Calculated properties

formula & symmetry & system & method & remark & result & measured \\
\hline
SrIr2Ge2 & I4/mmm & - & DFT (PBEsol) & - & E_form -0.66 eV per atom & - \\
cubic Lu10Mn12CuC18 & #217 & - & r2SCAN meta-GGA & - & volumetric mass density 9.04 g/cm3; decomposition energy (negative if stable) 13 meV per atom; E_coh 5.78 eV per atom; D(EF) 0.26 per eV per atom & - \\
hexagonal RbAgSe & #194 & - & a fit to the RPA's screening (on r²SCAN's bands) & - & range-separation parameter μ 1.17 Å⁻¹ & - \\
tetragonal BaMg2Sn2 & #129 & wavelength: 633, thickness: 10 & r²SCAN+rVV10, from the optical spectrum & - & Drude plasma frequency 4.20 eV & - \\
alpha-Ti & P63/mmc & +0.8% biaxial strain in the (0001) plane & MEAM (force field) & - & volume 17.8 Å^3/atom & unstrained Ti (P63/mmc): volume = 17.64 Å³/atom (diffraction) \\
rhombohedral MnMo2O7 & #148 & - & PET-OMat, quasi-harmonic to first order (on a structure that the potential relaxed and DFT didn't) & - & average linear thermal expansion coefficient at 300 K (machine-learning potential) 14.2 10⁻⁶/K; MLIP-predicted mode-averaged Gruneisen parameter at T = 300 K 0.34; MLIP-predicted coefficient of thermal expansion αa at 300 K 31.4 10⁻⁶/K; linear thermal expansion coefficient along the b axis at 300 K from a machine-learned potential 31.4 10⁻⁶/K; linear thermal expansion coefficient αc at 300 K calculated with a machine learning interatomic potential -20.4 10⁻⁶/K & - \\
CsYZnSe3 & Cmcm & - & r²SCAN+rVV10 & - & net magnetic moment μ 0.00 Bohr magnetons per atom & - \\
rock-salt lead(II) selenide & #225 & +3% uniaxial strain along [001] & DFT (PBEsol) & - & wavenumber of the lowest-lying optical phonon at the Brillouin zone centre (negative if imaginary) -31.39 cm-1 & - \\
monoclinic Li4Zn3O5 & #5 & - & r2SCAN meta-GGA & - & net magnetic moment μ 0.00 Bohr magnetons per atom & - \\
orthorhombic Ca2BiVO6 & #36 & - & r2SCAN meta-GGA & - & volumetric mass density 4.93 g/cm3; decomposition energy (negative if stable) -40 meV per atom; E_coh 5.52 eV per atom & - \\
YBr4O(ClO2) & Pc & - & r²SCAN+rVV10 & - & frequency of the lowest Γ-point optical mode 21 cm-1; max. Gamma-point phonon frequency (incl. LO/TO splitting) 829 cm-1 & - \\
orthorhombic SrPbNd4O8 & #38 & - & r2SCAN meta-GGA & - & largest single-site spin moment (m_max) 2.903 Bohr magnetons & - \\
RhIrO4 & Cmmm & - & WC & - & density of states within about 0.4 eV of the Fermi energy 0.514 states/eV per atom & - \\
δ-GaSe & P63mc & sheet, 2 layers & PBEsol+D3(BJ) & - & surface electron affinity χ 3.83 eV & GaSe (phase not stated): surface electron affinity = 3.35 eV \\
monoclinic Zr2TaNbN4 & #8 & 1 + 1 superlattice & DFT (PBEsol) & - & E_form -1.61 eV per atom & - \\
rhombohedral MgGe(BO3)2 & #148 & - & HSE06 hybrid DFT & - & theoretical band gap 6.66 eV & - \\
tetragonal TaCuNiAl & #99 & - & DFT (PBEsol) & - & resistivity ρ at 300 K 18.8 micro-ohm cm & - \\
tetragonal Al2PSb & #115 & - & r²SCAN+rVV10 & - & volume 24.5 Å^3/atom & - \\
rhombohedral Li8HfO6 & #148 & at 3 GPa & PET-MAD-S 1.6 (machine-learned potential) & - & volume 8.5 Å^3/atom & - \\
BaPdS2 & Cmcm & - & r²SCAN+rVV10 & - & net magnetic moment μ 0.00 Bohr magnetons per atom & - \\
HoPd2Si2 & I4/mmm & - & r2SCAN meta-GGA & - & volumetric mass density 8.57 g/cm3; decomposition energy (negative if stable) -76 meV per atom; D(EF) 0.43 per eV per atom & - \\
cubic K3LiBr4 & #221 & - & DFT (PBEsol) & - & E_form -1.74 eV per atom & - \\
orthorhombic La3Ru & #62 & - & r2SCAN meta-GGA & - & volume 31.1 Å^3/atom & - \\
orthorhombic Ca4F7 & #71 & - & r²SCAN+rVV10 & - & volumetric mass density 3.04 g/cm3; decomposition energy (negative if stable) 47 meV per atom; E_coh 5.42 eV per atom & - \\
cubic Tl2HfF6 & #225 & - & r²SCAN+rVV10 & - & K0 24 GPa & - \\
KInTe2 & I4/mcm & - & r²SCAN+rVV10 & - & volumetric mass density 5.01 g/cm3; decomposition energy (negative if stable) -95 meV per atom; E_coh 3.03 eV per atom & - \\
alpha-SnS & Pnma & - & r2SCAN meta-GGA & - & high-frequency relative permittivity 12.46 & electronic permittivity = 19 (single crystal, along b, 300 K, oscillator fit to polarised far-infrared reflectivity) \\
rutile stannic oxide & #136 & +1.5% biaxial strain in the (001) plane & DFT (PBEsol) & - & lattice strain Δd/d0 of the (001) planes -1.003 % & - \\
hexagonal Ti2Mn3Si & #194 & - & r2SCAN meta-GGA & - & volumetric mass density 5.98 g/cm3; D(EF) 0.70 per eV per atom & - \\
tetragonal HgZn2SeTe2 & #119 & - & PET-OMat-S+D3(BJ) (machine-learned potential) & - & wavenumber of the lowest-lying optical phonon at the Brillouin zone centre (negative if imaginary) 24.27 cm-1; isotropic average of the lattice thermal conductivity tensor at 300 K 1.347 W/mK; 300 K lattice thermal conductivity (LTC) transverse to the c axis 1.622 W/mK; average κL at 300 K (isotopically pure) 1.361 W/mK & - \\
MnSe & Fm-3m & - & HSE06 hybrid DFT & - & largest single-site spin moment (m_max) 4.460 Bohr magnetons & - \\
4H-tin(IV) sulfide & #186 & P_S (site 2 of 2), 1 in 16 & HSEsol & doubtful & theoretical maximum gap around the Fermi energy 0.422 eV; total spin magnetic moment of the cell 1 Bohr magnetons & undoped SnS2 (4-layer polytype, P63mc): band gap = 2.22 eV (optical absorption) \\